DFT results

| crystal | space group | experiment | functional | result |
|---|---|---|---|---|
| Cd5Se3Te2 | R3m | CdSe0.6Te0.4 (hexagonal, P63mc): band gap = 1.55 eV (film, optical absorption) | r2SCAN+SOC | calculated E_g (direct) 0.339 eV |
| SnGeTiO6 | P312 | - | revPBE0 | calculated E_g (direct) 4.951 eV; isotropic shear modulus μ (Hill approximation) 114.6 GPa; VRH Young's modulus 293.6 GPa; stiffness matrix element C11 400.7 GPa; stiffness matrix element C12 164.8 GPa; stiffness matrix element C13 147.6 GPa |